DFT results

compound  symmetry  case  experiment  functional  remark  result
F2GeO4V2  Pnma  -  -  r2SCAN+U  -  hull distance 0.0 meV per atom; ρ_calc 4.44 g/cm³
Be2Cd2S3Se  R3m  [1-100] axis strained by -1.5%, remaining dimensions unchanged  -  MACE-MPA-0 (machine-learned potential)  -  strain-induced change in total energy 1.386 meV per atom; uniaxial normal stress (compression negative) -1.430 GPa
IrO12P3Ta  P1  -  -  r2SCAN  -  nearest-neighbour bond length d(P–O) 1.50 Å; nearest-neighbour bond length d(Ta–O) 1.94 Å; nearest-neighbour bond length d(Ir–O) 1.95 Å
BiSbTe3  P21/m  at T = 300 K  BiSbTe3 (R-3m): thermal conductivity = 0.6 W/(m K) (single crystal, in the basal plane, 298 K, lattice part, p-type), thermal conductivity = 1 W/(m K) (lattice part, p-type)  r2SCAN+rVV10  -  a-axis phonon thermal conductivity κph 0.60 W m-1 K-1; lattice thermal conductivity along the b axis 1.0 W m-1 K-1; c-axis phonon thermal conductivity kph 0.62 W m-1 K-1
GeS(103) surface  P4/nmm  terminated by S over Ge, from the bulk band edges  GeS (Pnma): surface electron affinity = 4.11 eV (photoemission ionisation energy minus band gap)  r2SCAN+rVV10  -  E_vac − E_CBM 3.85 eV
Ir3LaSi2  P6/mmm  -  -  r2SCAN  -  colour parameter L* 82; CIELAB a* 1; b* value 9; C* 9
MnN3Zn2(100) surface  Cmc21  slab thickness = 4.7 Å  -  r2SCAN  not the ground state  total magnetic moment per atom 0.33 μB/atom
Cs2Po3Ti  Cmcm  -  -  r2SCAN+rVV10  -  modulus of the titanium nuclear quadrupole coupling e²Qq/h 8.01 MHz; highest zero-field quadrupole resonance frequency of the Ti nuclei 1.67 MHz
C9H9ClCuN5  P-1  -  -  r2SCAN+rVV10  -  Cu 3d orbital occupancy per atom 9.6; Cu 3d-band center vs. VBM (occupied states) -0.90 eV; C 2p orbital occupancy per atom 2.8; C 2p-band center vs. VBM (occupied states) -5.40 eV; N 2p orbital occupancy per atom 3.1; N 2p-band center vs. VBM (occupied states) -4.76 eV
Rh(111) bonded to TiO2-terminated SrTiO3(001) (cubic perovskite type)  -  -  -  r2SCAN+rVV10  this method failed a lab check: a work of adhesion's change between two substrates  separation work 1.74 J m-2; work of adhesion Wad (at most 2γ_metal) 1.74 J m-2; equilibrium wetting angle θeq 110 °
AlGe2Pd7  I4/mmm  -  -  r2SCAN  -  optical absorption per unit volume of a small spherical particle in water between 400 and 700 nm 19 μm²/μm³; optical absorption per unit volume of a small spherical particle in water between 700 and 1350 nm 4.6 μm²/μm³
Ag4Dy3Sn4  Immm  -  -  r2SCAN  -  Dy 5d partial density of states at the Fermi level per eV per Dy atom 0.39; Ag 4d partial density of states at the Fermi level per eV per Ag atom 0.040; Sn 5s partial density of states at the Fermi level per eV per Sn atom 0.013; Sn 5p partial density of states at the Fermi level per eV per Sn atom 0.17
Y3Mn2Ga9  Immm  -  -  r2SCAN  -  mean Bader effective charge QB of Y 1.58 e; mean Bader effective charge QB of Mn 0.21 e; mean Bader effective charge QB of Ga -0.57 e
S5Sn4  I4/m  -  -  r2SCAN+rVV10  -  lowest plasma energy ħω_p over all polarisations 3.38 eV; ωp,mid/ωp,max (principal values) 0.77; integrated solar absorptance A_sol of an optically flat surface 56 %; visible light transmission (VLT) at 200 nm film thickness 1 %; Q_LSP (−ε′/ε″) at 555 nm 0.00; optical reflectivity at a wavelength of 555 nm 40 %
MoN4Ti2Zr  P-6m2  -  -  rev-vdW-DF2  -  mean density of states in a window of roughly ±0.2 eV centred on EF 0.791 states/eV per atom
BiCaCu  P63/mmc  -  -  r2SCAN+rVV10  -  Ca 3d partial density of states at the Fermi level per eV per Ca atom 0.043; Cu 3d partial density of states at the Fermi level per eV per Cu atom 0.008; Bi 6s partial density of states at the Fermi level per eV per Bi atom 0.002; Bi 6p partial density of states at the Fermi level per eV per Bi atom 0.017